With r²SCAN+U, we obtain for O4 Sc1 W1 (space group Cmmm) a lattice vibrational free energy at 50 K of 70 meV atom⁻¹, a lattice vibrational free energy at 100 K of 69 meV atom⁻¹, a lattice vibrational free energy at 200 K of 61 meV atom⁻¹, a lattice vibrational free energy at 298 K of 46 meV atom⁻¹, a lattice vibrational free energy at 600 K of -35 meV atom⁻¹ and a lattice vibrational free energy at 1000 K of -198 meV atom⁻¹.
With r²SCAN+U+rVV10, we obtain for Cl4 H2 Mn1 (space group C2/m) a mean atoms-in-molecules (AIM) basin volume for Mn of 11.4 Å³, a mean atoms-in-molecules (AIM) basin volume for H of 3.3 Å³ and a mean atoms-in-molecules (AIM) basin volume for Cl of 30.0 Å³.
Calculations on a substitutionally disordered alloy of Zr0.75Hf0.25O2 (space group P2_1/c) with DFT-r2SCAN yield a V/N of 11.7 A^3/atom.
With DFT-r2SCAN, we obtain for Th6C3N2H (space group C2/m) a Th–C nearest-neighbor distance of 2.54 Å, a Th–N nearest-neighbor distance of 2.61 Å and a Th–H nearest-neighbor distance of 2.70 Å.
With DFT-r2SCAN, we obtain for MnIrPt6 (space group C2/m) a resistivity–mean free path product along the worst axis of 17.0 ×10⁻¹⁶ Ω m².
Calculations on BaCu2Te2 (space group Pnma) (at 300 K) with r²SCAN+rVV10 yield a κ_lat of 0.49 W/mK, an isotopically pure lattice thermal conductivity of 0.49 W/mK, a lattice thermal conductivity κL for 100 nm grains of 0.47 W/mK, a lattice thermal diffusivity αL of 0.31 mm²/s, an isochoric volumetric heat capacity of 1.60 MJ/(m³ K) and a heat-capacity-weighted anharmonic phonon linewidth as a percentage of frequency of 7.6. Measurements on BaCu2Te2 (Pnma) find a thermal conductivity of 0.61 W/(m K) (polycrystal, 324 K, less the electrons' part).
Calculations on K1 Na2 O3 P1 S1 (space group Cm) with DFT-PBEsol yield a Debye characteristic temperature from elastic data of 365.8 K.
With DFT-r2SCAN, we obtain for B2 Ni5 Sr1 (space group Immm) a L* of 81, an a* of 1, a yellowness (b*) of 3 and a CIELAB chroma of 3.
With DFT-r2SCAN, we obtain for As2 Mn1 Sr1 (space group P4/nmm) a maximum sphere-projected spin moment of 3.88 Bohr magnetons.
With DFT-r2SCAN, we obtain for Hf1 Os1 Ti4 (space group C2/m) a resistivity–mean free path product along the worst axis of 23.9 ×10⁻¹⁶ Ω m².
With r²SCAN+U, we obtain for K4 La3 O8 Pu1 (space group R-3m) a Vzz(La) of 19.1 ×10²¹ V/m², a La-site field-gradient asymmetry parameter of 0.11, a La quadrupolar coupling constant CQ (absolute value) of 95.0 MHz and a highest zero-field quadrupole resonance frequency of the La nuclei of 20.3 MHz.
Calculations on As1 Bi1 Te3 (space group P2_1/m) with DFT-PBEsol yield a calculated Eg^dir of 0.730 eV.
With DFT-r2SCAN, we obtain for Au8 Ga1 Mn2 (space group C2/m) a mean atoms-in-molecules (AIM) basin volume for Mn of 11.1 Å³, a mean atoms-in-molecules (AIM) basin volume for Au of 18.9 Å³ and a mean atoms-in-molecules (AIM) basin volume for Ga of 13.0 Å³.
With r²SCAN shifted to the HSE06 gap, we obtain for Li5NCl2 (space group R-3m) a n(E ⊥ c) at 589 nm of 1.89 and a RI at 589 nm (along c) of 1.91.
Calculations on O'3-NaNiO2 with DFT-HSE06 yield a bulk modulus K of 127 GPa. As measured, it has a bulk modulus of 119.6 GPa (monoclinic Jahn-Teller distorted layered, 290 K, high-pressure neutron powder diffraction).
With PET-MAD-S 1.6 (machine-learned potential), we obtain for ordered Ga0.5Al0.5BP2 (space group Amm2) a V/N of 15.7 A^3/atom.
Calculations on HfZrNiS4 (space group Cm) with DFT-PBEsol yield a GH of 45.44 GPa, an E_Hill of 114.7 GPa, a maximum zone-centre vibrational frequency of the computational cell of 387.9 1/cm, a mixing energy relative to Zr2NiS4 and Hf2NiS4 in the Cm structure of 2.823 meV atom⁻¹, a Poisson's ratio νH in the Hill approximation of 0.262 and a polycrystalline longitudinal elastic wave velocity vl of 4.892 km s⁻¹.
With DFT-r2SCAN, we obtain for Al1 Ir5 Ta4 (space group Pmmm) a λ at the reflectance dip of 720 nm and a reflectivity at the bottom of the spectral dip of 43 %.
With DFT-r2SCAN, we obtain for P1 Pd2 (space group Pnma) an unscreened Drude plasma energy of 3.96 eV, a lowest of the three principal unscreened plasma energies of 3.83 eV, an energy of the lowest-lying plasmon of 18.61 eV, a localized surface plasmon resonance quality factor −ε1/ε2 at 633 nm of 0.16, an absorptance averaged over the solar spectrum in the opaque limit of 43 % and a visible transmittance T_vis at a film thickness of 10 nm of 27 %.
Calculations on ordered Hf0.5Ti0.5Ge2 (space group F222) (spin-orbit: if heavy) with Ziman's formula (on r²SCAN's electron-phonon coupling, with PBEsol's spin-orbit correction) yield a d ln ρe-ph/dT at T = 300 K (r2SCAN, SOC-corrected where applicable) of 0.366 % per K.
Calculations on Al1 Ni4 Zr5 (space group P4/m) with DFT (LDA) yield an average DOS within approximately ±0.2 eV of the Fermi level of 0.711 states/eV per atom.
With revTPSS, we obtain for NdN (space group Fm-3m) a formation energy per atom of -1.43 eV per atom. In the lab, NdN (Fm-3m) shows a formation enthalpy of -327 kJ/mol (rock salt).
Calculations on Mg3 Pd2 Pt1 Y3 (space group P-62m) with DFT-r2SCAN yield an unscreened Drude plasma energy of 3.41 eV, a lowest of the three principal unscreened plasma energies of 2.76 eV, an energy of the lowest-lying plasmon of 11.62 eV, a localized surface plasmon resonance quality factor −ε1/ε2 at 633 nm of 0.54, an absorptance averaged over the solar spectrum in the opaque limit of 37 % and a visible transmittance T_vis at a film thickness of 10 nm of 34 %.
Calculations on C14H18N3OP (space group Cmc2_1) with r²SCAN+rVV10 yield an effective mass of holes in the a direction of 7.8 m_0, a mh* along c of 9.7 m_0 and a hole effective mass along [010] of 20 m_0.
Calculations on Mg1 Rh2 Si2 Y1 (space group P-3m1) with DFT-PBEsol yield a bulk modulus K of 124 GPa.
Calculations on Al4 O7 Sr1 (space group C2/c) with DFT-HSE06 yield a formation energy per atom of -3.17 eV per atom.
Calculations on Ga1 La1 O1 Se2 (space group Pca2_1) with DFT-r2SCAN yield a highest phonon frequency ω_max of 502 1/cm, a highest longitudinal-optic mode frequency at the Brillouin zone centre of 502 1/cm, a first moment of the normalized phonon density of states of 187 1/cm, a Debye temperature ΘD based on the mean phonon frequency ⟨ω⟩ of 359 K, a maximum phonon gap of 0 1/cm and a phonon zero-point energy EZP of 34.8 meV atom⁻¹.
Calculations on Ga3Al2N5 (space group P63mc) with DFT-r2SCAN yield a V/N of 11.0 A^3/atom.
With DFT (LDA), we obtain for ordered Ba0.5Sr0.5O2 (space group Cmmm) (-1% biaxial strain parallel to (100)) a low-frequency dielectric constant of 20.9.
With r²SCAN+U, we obtain for LiY5Mo2O12 (space group Cm) a Vzz(Li) of -0.10 ×10²¹ V/m², a Li-site field-gradient asymmetry parameter of 0.25, a Li quadrupolar coupling constant CQ (absolute value) of 0.096 MHz, a highest zero-field quadrupole resonance frequency of the Li nuclei of 0.049 MHz, a Vzz(Mo) of 10.1 ×10²¹ V/m² and a Mo-site field-gradient asymmetry parameter of 0.81.
Calculations on Ba2 Ca1 Ga2 P4 (space group C2/m) with r²SCAN+rVV10 yield an rms displacement u_rms of Ba along [100] at T = 298 K of 0.103 Å, a Ba rms displacement from equilibrium along b, ⟨u_b²⟩^(1/2), at 298 K of 0.103 Å, a √⟨u_c²⟩ of Ba at 298 K of 0.107 Å, an rms displacement u_rms of Ca along [100] at T = 298 K of 0.103 Å, a Ca rms displacement from equilibrium along b, ⟨u_b²⟩^(1/2), at 298 K of 0.090 Å and a √⟨u_c²⟩ of Ca at 298 K of 0.094 Å.
With DFT-PBEsol, we obtain for Pb1 Si1 Sn2 (space group R3m) a softest optical mode frequency at q = 0 (negative if unstable) of 17.20 1/cm.